First-principles data

layered LiCoO2 [R-3m]; r²SCAN+U, harmonic, at constant volume; harmonic heat capacity at 298 K by r2SCAN+U: 69.2 J/(mol K); vs experiment: heat capacity = 71.56 J/(mol K) (298.15 K, adiabatic calorimetry)
Li$_{3}$Ni$_{5}$FeO$_{9}$ [#44]; r²SCAN+U, harmonic, at constant volume; harmonic heat capacity at 298 K by r2SCAN+U: 360 J/(mol K)
LiMoO$_{2}$ [#166]; harmonic phonons (r²SCAN+U, with PBEsol+U's Born charges); harmonic heat capacity at 298 K by r2SCAN+U: 78.4 J/(mol K)
rutile-type CrO$_{2}$; r²SCAN+U, harmonic, at constant volume; harmonic heat capacity at 298 K by r2SCAN+U: 53.1 J/(mol K)